Ni₄As₃Se₅ (space group R3, rhombohedral) was studied in r2SCAN+rVV10, where its max. atomic moment equals 0.58 Bohr magnetons, its saturation magnetisation μ_0M_s equals 0.04 T, its abs((N_↑ − N_↓)/(N_↑ + N_↓)) at EF equals 3 % and its energy of the lowest non-ferromagnetic order relative to the ferromagnetic state equals -13 meV per magnetic atom. A substitutional F impurity at the Te site (F_Te) in chalcopyrite AgInTe₂ was studied in HSE06, where its (-/+) level relative to the valence band maximum equals 0.85 eV and its (-/+) level's depth below the conduction band minimum equals 0.14 eV. Within r2SCAN+rVV10, Pd3Sn (space group I4/mmm) is found to have a volume per atom of 15.8 Å³ per atom. As measured, Pd3Sn (Pm-3m) has a volume of 15.61 Å³/atom (diffraction). In₆NP₄As (space group R3, rhombohedral) (+1% equibiaxial strain in (0001)) was studied in SevenNet-l3i5+D3(BJ) (machine-learned potential), where its wavenumber of the lowest-lying optical phonon at the Brillouin zone centre (negative if imaginary) equals 59.38 cm-1. Holes in AuAsTeO₆ (space group P-31c, trigonal) was studied in r2SCAN+SOC (remark: The undoped crystal's own electrons and holes change the coefficient by 10 μV/K or more up to 10²¹ per cm³ at 300 K, up to 10²¹ at 600 K and up to 10²¹ at 900 K, and the second set's often at heavier doping and lower temperature too. Those values, of which some even have their sign reversed, hang on the overlap, and on giving electrons and holes the same relaxation time. r2SCAN can close a real gap), where its peak thermoelectric power factor per relaxation time at 300 K equals 16 ×10¹⁰ W/(m K² s), its peak thermoelectric power factor per relaxation time at 600 K equals 11 ×10¹⁰ W/(m K² s) and its peak thermoelectric power factor per relaxation time at 900 K equals 4.7 ×10¹⁰ W/(m K² s). Within r2SCAN, InGa2AlS6 (space group C2/c) is found to have an electric field gradient Vzz at In of -7.11 ×10²¹ V/m², a ηQ(In) of 0.07, a magnitude of the In quadrupole coupling constant of 133 MHz, a highest zero-field quadrupole resonance frequency of the In nuclei of 22.1 MHz, an electric field gradient Vzz at Ga of -2.50 ×10²¹ V/m² and a ηQ(Ga) of 0.99. Within r2SCAN+SOC, n-type conduction in K₂ScSi₄O₁₀F (space group I4/m, tetragonal) is found to have a thermoelectric power at 900 K and a carrier density of 1e+18 cm⁻³ of -564 μV K⁻¹, a thermoelectric power at 900 K and a carrier density of 1e+19 cm⁻³ of -367 μV K⁻¹, a thermoelectric power at 900 K and a carrier density of 1e+20 cm⁻³ of -184 μV K⁻¹ and a thermoelectric power at 900 K and a carrier density of 1e+21 cm⁻³ of -81 μV K⁻¹. MgZn₄S₃Te₂ (space group R3m, rhombohedral) was studied in HSE06, where its unit cell dimension a equals 4.061 Å, its unit-cell parameter c equals 50.62 Å, its mass per unit volume equals 4.390 g cm⁻³, its nearest-neighbor distance averaged over all atoms equals 2.440 Å and its closest atom–atom distance equals 2.334 Å. Within r2SCAN+rVV10, SnBrI (space group Pnma, orthorhombic) (remark: doubtful) is found to have a hole effective mass (harmonic mean over directions) of 0.583 m0. Within r2SCAN, the lithium iron nitride LiFeN (space group Pnma, orthorhombic) is found to have an E above hull of 17 meV/atom, an E_coh per atom of 4.08 eV per atom and a mass per unit volume of 3.78 g cm⁻³. intermetallic YScNi₂Al (space group Imm2, orthorhombic) was studied in r2SCAN (remark: metallic, and in good metals electrons carry most of the heat), where its Pugh's ratio B/G equals 2.66, its longitudinal speed of sound equals 5.45 km/s, its transverse sound velocity equals 2.72 km/s, its mean sound velocity vm equals 3.06 km/s, its Debye temperature equals 351 K and its minimum lattice thermal conductivity κ_min equals 0.90 W/(m K). Within r2SCAN, a Bi contact on BAs(110) is found to have an interfacial energy of 1.16 J/m^2. the lanthanum ruthenium phosphide LaRu₄P₃ (space group P4/mmm, tetragonal) was studied in r2SCAN, where its spectral reflectance R(λ) at 450 nm equals 48 %, its spectral reflectance R(λ) at 550 nm equals 47 %, its spectral reflectance R(λ) at 633 nm equals 43 % and its spectral reflectance R(λ) at 650 nm equals 44 %. Within r2SCAN, N on O's site next to N on O's site in Si2N2O (space group Cmc21) is found to have a (+/2+) level relative to the valence band maximum of -0.40 eV, a (0/+) level relative to the valence band maximum of 1.13 eV and a (2-/0) level relative to the valence band maximum of 1.89 eV. CaSeO4 (space group Cmcm) was studied in r2SCAN shifted to the HSE06 gap, where its refractive index along the a axis at 589 nm equals 1.71, its n (E ∥ b, λ = 589 nm) equals 1.76 and its refractive index for 589 nm light polarised parallel to the c-axis equals 1.70. Within r2SCAN, berthierite (FeSb2S4) (space group Pnma) is found to have a first-neighbor distance r(Fe–S) of 2.40 Å and a first-neighbor distance r(Sb–S) of 2.44 Å. Ag₂HgSiSe₃Te (space group Cm, monoclinic) was studied in WC, where its DOS within ~0.2 eV of EF equals 0.064 states/eV per atom. NbB₂(10-11) deposited on monoclinic Al₂O₃(100) was studied in r2SCAN+rVV10, where its closest atomic contact across the interface equals 2.54 Å and its dipole potential step across the interface equals 0.735 eV. BiGe5Se6 (space group P21/m) was studied in rev-vdW-DF2, where its total magnetic moment per atom equals 0.00 μB/atom. Within r2SCAN+U, the actinium iron oxide Ac₃FeO₆ (space group Cmc2₁, orthorhombic) is found to have a magnitude of the Fe spin magnetic moment with spin-orbit coupling of 3.75 Bohr magnetons and a total spin magnetic moment with spin-orbit coupling of 5.00 μB per formula unit. ThNi₂(0001) deposited on Sr₃P₂O₈(0001) was studied in r2SCAN+rVV10, where its closest atomic contact across the interface equals 2.06 Å and its dipole potential step across the interface equals 2.58 eV. Within r2SCAN, intermetallic KRbMg₂Bi₂ (space group P4mm, tetragonal) is found to have a volume per atom of 34.9 Å³ per atom. Within r2SCAN, intermetallic MgTaIr₂ (space group Fm-3m, cubic) is found to have a mass per unit volume of 15.79 g cm⁻³, a decomposition energy ΔEd (compound minus competing phases) of 67 meV/atom, an E_coh per atom of 6.57 eV per atom and a D(EF) of 0.44 per eV per atom. Within r2SCAN, PtCoO2 on Si(110) is found to have an interfacial energy of -5.49 J/m^2. Within HSE06, an interstitial H atom (Hᵢ) in amorphous O₀.₆Zn₀.₂Sn₀.₂ (site average at EF = Ev, μ from the H₂ molecule) (remark: this method failed its lab check; a learned potential made the glass; only 1 of 6 sites gave a value; the carrier often lies away from the defect) is found to have an E_f (q = -1) of 3.29 eV. HfCuPb (space group P63/mmc) (on the lattice of HfCuSn) was studied in LDA, where its computed energy gap equals 0.00 eV. AlSb(100) deposited on GaSb(100), coincidence cell 2 was studied in r2SCAN+rVV10 (remark: this method missed its lab check), where its conduction band offset of the film with respect to the substrate equals 0.50 eV. In the lab, the interface of GaSb with AlSb shows a conduction band offset of 0.487 eV (AlSb's edge is the higher, 300 K). Within HSE06+SOC, electrons in LiH3As2O7 (space group C2/m) is found to have a thermoelectric power at 300 K and a carrier density of 1e+18 cm⁻³ of -414 μV K⁻¹, a thermoelectric power at 300 K and a carrier density of 1e+19 cm⁻³ of -222 μV K⁻¹ and a thermoelectric power at 300 K and a carrier density of 1e+20 cm⁻³ of -74 μV K⁻¹. A dilute Sb impurity in nickel silicide Ni₂Si (space group Pnma, orthorhombic) was studied in r2SCAN (remark: it replaces Si; with a chemical potential of -1.27 eV for the replaced atom), where its E_sol relative to the pure solute element equals 0.91 eV. intermetallic MgPd₄Pt (space group Cmmm, orthorhombic) was studied in r2SCAN, where its electric field gradient Vzz at Mg equals -0.22 ×10²¹ V/m², its ηQ(Mg) equals 0.28, its magnitude of the Mg quadrupole coupling constant equals 1.08 MHz and its highest zero-field quadrupole resonance frequency of the Mg nuclei equals 0.318 MHz. A Se vacancy defect (Vac_Se) in orthorhombic Sb₂Se₃ (space group Pnma, orthorhombic) (Wyckoff 4c, x = 0.21, y = 0.25, z = 0.31) was studied in DD-RSH-CAM (remark: further charges may be stable), where its (0/2+) level relative to the valence band maximum equals 1.00 eV and its (0/2+) level's depth below the conduction band minimum equals 0.39 eV. Within r2SCAN+rVV10, RbN₃(112) deposited on CuGaTe₂(110) is found to have an interface separation energy of 0.435 J/m^2, a closest atomic contact across the interface of 2.08 Å and a dipole potential step across the interface of -2.15 eV.